GGA-PBEsol run on half-Heusler MgNiBi [F-43m] finished: min. optical phonon freq. at Γ (imag. as negative) = 157.0 cm^-1, linear CTE α_avg (300 K) = 15.07 ppm/°C, Grüneisen coefficient at a temperature of 300 K = 1.689, constant-pressure heat capacity at 300 K = 73.68 J/(mol K), entropy S at T = 298.15 K = 108.27 J/(mol K)
PET-OMAD-S (machine-learned potential) run on Al3RhCo2 [P-3m1] finished: linear CTE α_avg (300 K) = 9.622 ppm/°C, Grüneisen coefficient at a temperature of 300 K = 1.750, constant-pressure heat capacity at 300 K = 132.84 J/(mol K), entropy S at T = 298.15 K = 137.94 J/(mol K)
a learned potential, harmonic, on a structure that the potential relaxed and DFT didn't run on RuTcTiSb [P4/nmm], element: Sb finished: first phononic band gap edge ratio from a machine-learned interatomic potential (upper/lower, 1 when there is no gap) = 1, zero-point vibrational energy (ZPVE) from a machine-learning interatomic potential = 37.3 meV/atom, vibrational entropy at 298 K by a learned potential = 111.6 J/(mol K), average vibrational frequency of Sb from a machine-learning potential = 175 cm^-1, one-dimensional root-mean-square displacement of antimony at 298 K (MLIP) = 0.054 angstrom
GGA-PBEsol run on half-Heusler PdMgSb finished: linear CTE α_avg (300 K) = 12.74 ppm/°C, Grüneisen coefficient at a temperature of 300 K = 1.781, constant-pressure heat capacity at 300 K = 73.32 J/(mol K), entropy S at T = 298.15 K = 106.53 J/(mol K)
GGA-PBEsol run on hcp ruthenium (Ru), under an applied pressure of 3 GPa finished: entropy S at T = 298.15 K = 27.07 J/(mol K) [measured: Ru (hcp, P63/mmc) at ambient pressure: standard entropy 28.53 J/(mol K) (298 K)]
harmonic phonons (r2SCAN+U, with PBEsol+U's Born charges) run on guyanaite (chromium oxyhydroxide) (CrO(OH)) [Pmn2_1] finished: first phononic bandgap edge ratio f_upper/f_lower from r2SCAN+U (1 when there is no gap) = 1.6, phonon zero-point energy E_ZP from r2SCAN with a Hubbard U correction = 135.1 meV/atom, vibrational entropy at 298 K (r2SCAN+U) = 41.2 J/(mol K), vibrational heat capacity C_v at 298 K from r2SCAN+U harmonic phonons = 54.8 J/(mol K)
PBEsol, quasi-harmonic to first order, at constant pressure, with the electrons' part, if any run on Cd4Pt2Ba [P4_2/mnm] finished: isobaric heat capacity C_p at 300 K (PBEsol) = 176.4 J/(mol K)
PET-OMAD-S (machine-learned potential) run on rock salt scandium antimonide (ScSb) [Fm-3m] finished: linear CTE α_avg (300 K) = 13.97 ppm/°C, Grüneisen coefficient at a temperature of 300 K = 1.766, constant-pressure heat capacity at 300 K = 48.52 J/(mol K), entropy S at T = 298.15 K = 70.32 J/(mol K)
r2SCAN, harmonic, at constant volume run on Co2ZnS4 [Fd-3m] finished: harmonic phonon specific heat C_ph at 298 K using the r2SCAN functional = 149.1 J/(mol K)
PET-OMAD-S (machine-learned potential) run on rock-salt AgBr [Fm-3m] finished: linear CTE α_avg (300 K) = 27.15 ppm/°C, Grüneisen coefficient at a temperature of 300 K = 2.299, constant-pressure heat capacity at 300 K = 52.00 J/(mol K), entropy S at T = 298.15 K = 105.90 J/(mol K) [measured: linear thermal expansion coefficient 34.1 10⁻⁶/K (295 K, compiled room-temperature measurements), Grüneisen parameter 2.28 (expansion), heat capacity 52.38 J/(mol K) (cubic), standard entropy 107.1 J/(mol K) (298.15 K, evaluated compilation)]
harmonic phonons (r2SCAN+U, with PBEsol+U's Born charges) run on AlCo2LiO4 [Pc] finished: vibrational entropy at 298 K (r2SCAN+U) = 136.0 J/(mol K), lowest phonon frequency at cell-doubling wave vectors (r2SCAN+U, negative if imaginary) = 73 cm^-1, first phononic bandgap edge ratio f_upper/f_lower from r2SCAN+U (1 when there is no gap) = 1.18, highest zone-centre mode frequency from r²SCAN+U, neglecting LO–TO splitting = 735 cm^-1, frequency of the most unstable phonon mode from r²SCAN+U (negative, or 0 if all modes are stable) = 0 cm^-1, lowest ω_opt(Γ) (r2SCAN+U, < 0 if imaginary) = 112 cm^-1
PET-OMat, harmonic, on a structure that the potential relaxed and DFT didn't run on Co3P2O10H2 [P-1] finished: first phononic band gap edge ratio from a machine-learned interatomic potential (upper/lower, 1 when there is no gap) = 1.39, zero-point vibrational energy (ZPVE) from a machine-learning interatomic potential = 113.4 meV/atom, vibrational entropy at 298 K by a learned potential = 231 J/(mol K)
r2SCAN, harmonic run on vanadium disilicide (VSi2) [I4/mmm] finished: band-edge frequency ratio f_upper/f_lower of the first phononic bandgap calculated with r2SCAN (1 if no gap exists) = 1, zero-point energy (r2SCAN) = 55.6 meV/atom, phonon entropy at 298 K calculated with r2SCAN = 56.4 J/(mol K), harmonic phonon specific heat C_ph at 298 K using the r2SCAN functional = 62.7 J/(mol K) [measured: VSi2 (P6222): heat capacity 63.45 J/(mol K) (298.15 K); VSi2 (hexagonal, P6222): standard entropy 59 J/(mol K) (298 K)]
PBEsol, quasi-harmonic to first order, at constant pressure, with the electrons' part, if any run on NdPrSb2 [R-3m] finished: isobaric heat capacity C_p at 300 K (PBEsol) = 99.2 J/(mol K)
harmonic phonons (r2SCAN, with PBEsol+U's Born charges) run on Li7NiMo2O10 [P-1] finished: band-edge frequency ratio f_upper/f_lower of the first phononic bandgap calculated with r2SCAN (1 if no gap exists) = 1, zero-point energy (r2SCAN) = 70.6 meV/atom, phonon entropy at 298 K calculated with r2SCAN = 324 J/(mol K), harmonic phonon specific heat C_ph at 298 K using the r2SCAN functional = 374 J/(mol K)
PET-OMAD-S (machine-learned potential) run on Sr3BaCl8 [Pm-3m] finished: linear CTE α_avg (300 K) = 23.95 ppm/°C, Grüneisen coefficient at a temperature of 300 K = 1.849, constant-pressure heat capacity at 300 K = 300.6 J/(mol K), entropy S at T = 298.15 K = 472.9 J/(mol K)